DFT results

CdAs2O6 (P-31m)
functional: r²SCAN
bulk modulus K: 152 GPa

NbO8V3 (Cm, no. 8)
functional: r2SCAN+U
theoretical minimum direct band gap: 1.14 eV

NbSe5W (P21/m, no. 11)
functional: rev-vdW-DF2
E_f: -0.57 eV per atom

AlB2-type B2Cr (P6/mmm, no. 191)
functional: HISS
volume: 7.9 Å3/atom
measured: volume 7.82 Å³/atom (diffraction)

SrCd5Cl12 (C2/m)
functional: r2SCAN+rVV10
strontium electric field gradient (Vzz): 2.40 ×10²¹ V/m²
strontium electric field gradient (EFG) asymmetry parameter: 0.01
magnitude of e²qQ/h at the Sr site: 17.7 MHz
highest-frequency Sr NQR line: 2.95 MHz

Au2S2Y7 (Imm2, no. 44)
functional: r²SCAN
modulus of rigidity: 34.4 GPa
elastic modulus: 88.1 GPa
transverse contraction ratio: 0.28
ρ: 6.46 g/cm3
bulk modulus (K): 66.3 GPa
A^U: 0.32

Se3Sn2 (R-3m, no. 166), on the lattice of Sn2Te3
functional: DFT-LDA
theoretical energy gap: 0.00 eV

Ba3HfSe5 (C2/c)
functional: r²SCAN
E_f: -2.08 eV per atom